Computed values

Lu2CoRuO6 (P21/m) / r2SCAN+U / volume 11 Å³ per atom
crystal of silicon grown at 1000 °C with boron impurities at a density of 10^20.4 cm⁻³ / VASP (PBEsol) / log10 of the holes per cm³ 20.40 / acceptor level 0.0263 eV / log10 of the compensating charge per cm³ 12.62 / supersaturation 0.192 eV
IrTeBr (F-43m) / r2SCAN+D4 / volume 27 Å³ per atom
Ni5Nb2O10 (Cmmm) / r2SCAN+U / density 5.55 g/cm³ / energy above competing phases 226 meV/atom
In3ICl2 (Cmcm) / r2SCAN+rVV10, averaged at 300 K / mean hole mass 0.50 mₑ
Pt5CdP (P4/mmm) / phonons alone in PBEsol, at 300 K / mean free path of electrons at 300 K 12.5 nm
Ba2AuN (R-3m) / r2SCAN+rVV10 / density 7.32 g/cm³ / energy above competing phases 30 meV/atom / cohesive energy 3.96 eV/atom
W3Cu (Pm-3m) / PET-OMat-S (machine-learned potential) / volume 15 Å³ per atom
zirconium(II) chloride (ZrCl2) (C2/m) / r2SCAN+rVV10 / density 4.03 g/cm³ / energy above competing phases 46 meV/atom / cohesive energy 4.86 eV/atom
HgMo6Se2S6 (R-3) / r2SCAN / formation energy -0.7 eV per atom
SrMg(SO4)2 (C2/m) / PBE / net magnetic moment 0.0 μB per atom
K3NaLi2(BO3)2 (C2) / PBE / density 2.37 g/cm³ / cohesive energy 4.72 eV/atom
Mg3Pd4Au3Sn2 (P-3m1) / r2SCAN / net magnetic moment 0.0 μB per atom
rutile GeO2 (P42/mnm) / GW (G0W0@PBE) / calculated band gap 3.6 eV [experiment: band gap 4.68 eV (rutile, 10 K, optical absorption)]
PrZn3P3 (P63/mmc) / r2SCAN (remark: 4f levels left out) / calculated band gap 0.1 eV
NaI (Fm-3m) / PBEsol / density 3.813 g/cm³ / mean distance to the nearest neighbour 3.196 Å / lattice constant a 6.392 Å / mean distance from the I site to its 6 nearest neighbours 3.196 Å [experiment: density 3.667 g/cm³ (NaCl type, 293 K, X-ray), a = 6.433 Å (cubic)]
Pd2PtAg (P4/mmm) / r2SCAN / volume 16 Å³ per atom
spinel Y2CdSe4 (Fd-3m), gap: G0W0, wavelength: 589, thickness: 500 / r2SCAN+rVV10 with independent particles and G0W0's gap, where absorption reaches 1 per μm / photon energy at which absorption reaches 1 per μm 2.09 eV
plutonium tetraboride (PuB4) (P4/mbm) / PBE / volume 10 Å³ per atom [experiment: volume 10.12 Å³/atom (diffraction)]
B2 AuMg (Pm-3m) / PET-OMAD-S (machine-learned potential) / volume 17 Å³ per atom [experiment: volume 17.48 Å³/atom (diffraction)]
monoclinic wolframite scandium orthoniobate / derived from perturbation theory for the dielectric response (r2SCAN) / largest principal refractive index 2.29 / largest principal Born charge of Sc 5.15 e
thorium oxide selenide (ThOSe) (P4/nmm) / HSE06 / band gap by HSE06 1.61 eV [experiment: band gap 1.65 eV (single crystal, single-crystal optical absorption)]
Nb2WCN2 (P-6m2) / PBEsol / lowest optical phonon at the zone centre (negative if imaginary) 136.2 cm⁻¹ / resistivity from phonons at 300 K (in the basal plane) 25.76 μΩ cm / resistivity from phonons at 300 K (along c) 173.9 μΩ cm / electron-phonon coupling constant λ 0.239 / electrons' mean free path at 300 K 7.975 nm
AgTi2(AsO4)3 (R-3c) / r2SCAN / volume 14 Å³ per atom
BaSiF6 (R-3m) / PBE0 / volume 13 Å³ per atom [experiment: volume 13.08 Å³/atom (diffraction)]
SrBiI (I4/mmm), wavelength: 633, thickness: 10 / PBEsol / chroma C* 32 / share of sunlight that a flat surface absorbs 44 % / transmittance of daylight through a film 10 nm thick 78 % / width of the hyperbolic range of photon energy 1.81 eV / contrast of the reflectance between polarisations at 633 nm 57 points
wurtzite indium(III) antimonide, ε_[11-20] = +3.6%, uniaxial / PBE / volume 37 Å³ per atom [experiment: unstrained InSb (F-43m): volume 33.98 Å³/atom (diffraction)]
ThIrP (I41md) / r2SCAN / density 12.57 g/cm³ / energy above competing phases -78 meV/atom / cohesive energy 6.89 eV/atom / states at Fermi level 0.53 per eV per atom
ordered Sc0.5In0.5N (R3m), -0.8% (0001) biaxial strain / PBEsol / bulk modulus 148 GPa
ordered In0.25Ga0.5Al0.25As (P-42m) / r2SCAN+rVV10 / calculated band gap 0.9 eV
ZrMnCoNi (F-43m) / r2SCAN / largest atomic moment 3.88 μB / magnetisation 1.21 T / size of the spin polarisation at Fermi level 80 % / lead of parallel spins over the best other order 75 meV per magnetic atom
ordered Ta0.5Nb0.5C (P4/mmm) / PBE / elastic constant C13 142.2 GPa / elastic constant C33 663.1 GPa / elastic constant C44 167.0 GPa / Poisson's ratio (Hill average) 0.236 / longitudinal speed of sound in a polycrystal 7.275 km/s / transverse speed of sound in a polycrystal 4.277 km/s